DFT results

1. cadmium oxide (CdO) in No. 140: r2SCAN molar heat capacity at constant volume at 50 K 12.0 J/(mol K), molar heat capacity at constant volume at 100 K 24.2 J/(mol K), molar heat capacity at constant volume at 200 K 38.0 J/(mol K), molar heat capacity at constant volume at 298 K 43.4 J/(mol K), molar heat capacity at constant volume at 600 K 48.0 J/(mol K), molar heat capacity at constant volume at 1000 K 49.2 J/(mol K); vs expt.: CdO (Fm-3m): heat capacity = 43.43 J/(mol K)
2. B6 Os1 Yb2 in No. 55: r2SCAN E_hull 0.0 meV per atom, energy of cohesion 6.11 eV atom⁻¹, total density of states (TDOS) at EF 0.78 per eV per atom, Sommerfeld parameter γ from the bare DOS at EF 16.47 mJ/(mol K²), density 10.71 g/cc, formation energy with SOC -0.653 eV atom⁻¹
3. La2PtAu3Zn4 in P-4m2: r2SCAN E_hull 43 meV per atom, energy of cohesion 3.63 eV atom⁻¹, total density of states (TDOS) at EF 0.57 per eV per atom, Sommerfeld parameter γ from the bare DOS at EF 13.4 mJ/(mol K²), density 10.79 g/cc, formation energy with SOC -0.671 eV atom⁻¹
4. Ca3 Ge4 Pd4 in No. 71: r2SCAN vibrational entropy S_vib at T = 50 K 52 J/(mol K), vibrational entropy S_vib at T = 100 K 155 J/(mol K), vibrational entropy S_vib at T = 200 K 311 J/(mol K), vibrational entropy S_vib at T = 298 K 414 J/(mol K), vibrational entropy S_vib at T = 600 K 602 J/(mol K), vibrational entropy S_vib at T = 1000 K 740 J/(mol K)
5. Cu1 O2 V1 in No. 194: PBEsol+DMFT coefficient of the T-linear term in the electronic heat capacity 13.956 mJ/(mol K²)
6. Sc2Rh4ZnIn in P4/mmm: r2SCAN E_hull 5 meV per atom, energy of cohesion 5.08 eV atom⁻¹, total density of states (TDOS) at EF 0.33 per eV per atom, Sommerfeld parameter γ from the bare DOS at EF 6.24 mJ/(mol K²), density 9.09 g/cc
7. B1 S4 Sc5 in No. 87: r2SCAN E_hull 14 meV per atom, energy of cohesion 5.68 eV atom⁻¹, total density of states (TDOS) at EF 0.31 per eV per atom, Sommerfeld parameter γ from the bare DOS at EF 7.2 mJ/(mol K²), density 3.50 g/cc
8. 2H-copper scandium oxide (CuScO2): r2SCAN average atomic volume at 300 K 12.81 Å3/atom, crystal density (300 K) 4.55 g/cc, static bulk modulus B0 143 GPa, 0 K bulk modulus 140 GPa, 300 K bulk modulus 139 GPa, Cp(300 K) 78.8 J/(mol K); vs expt.: volume = 12.77 Å³/atom (100 K, diffraction)
9. NiAs-type palladium monotelluride (PdTe), under uniaxial strain of -1.2% in the [1-100] direction: PBEsol+DMFT coefficient of the T-linear term in the electronic heat capacity 2.484 mJ/(mol K²); vs expt.: PdTe (P63/mmc): Sommerfeld coefficient = 6.3 mJ/(mol K²) (below 10 K, from the heat capacity, on a polycrystal)
10. Au4 Cu1 Ga3 Sr2 in No. 115: r2SCAN E_hull 30 meV per atom, energy of cohesion 3.54 eV atom⁻¹, total density of states (TDOS) at EF 0.44 per eV per atom, Sommerfeld parameter γ from the bare DOS at EF 10.4 mJ/(mol K²), density 9.74 g/cc, formation energy with SOC -0.585 eV atom⁻¹
11. Ga5 Mg7 in No. 12: r2SCAN E_hull 104 meV per atom, energy of cohesion 2.24 eV atom⁻¹, total density of states (TDOS) at EF 0.36 per eV per atom, Sommerfeld parameter γ from the bare DOS at EF 10.1 mJ/(mol K²), density 3.65 g/cc
12. Ta3W2B5 in Cmcm: a learned potential, harmonic, on a structure that the potential relaxed and DFT didn't S_vib (298 K, MLIP) 193 J/(mol K)
13. Al2 Ru3 Ta1 in No. 123: r2SCAN E_hull 52 meV per atom, energy of cohesion 6.42 eV atom⁻¹, total density of states (TDOS) at EF 0.32 per eV per atom, Sommerfeld parameter γ from the bare DOS at EF 4.50 mJ/(mol K²), density 10.51 g/cc, formation energy with SOC -0.746 eV atom⁻¹
14. Nb3Mn8Al in Cm: r2SCAN E_hull 28 meV per atom, energy of cohesion 4.14 eV atom⁻¹, total density of states (TDOS) at EF 0.71 per eV per atom, Sommerfeld parameter γ from the bare DOS at EF 20.2 mJ/(mol K²), density 7.22 g/cc
15. hexagonal potassium hexafluorogermanate (K2GeF6) in No. 186: r2SCAN molar heat capacity at constant volume at 50 K 55.8 J/(mol K), molar heat capacity at constant volume at 100 K 106.2 J/(mol K), molar heat capacity at constant volume at 200 K 162.0 J/(mol K), molar heat capacity at constant volume at 298 K 188.1 J/(mol K), molar heat capacity at constant volume at 600 K 213.3 J/(mol K), molar heat capacity at constant volume at 1000 K 220.5 J/(mol K)
16. Ba1 Nb2 O6 Sr1 in No. 225, at 5 GPa: PBEsol+DMFT coefficient of the T-linear term in the electronic heat capacity 7.87 mJ/(mol K²)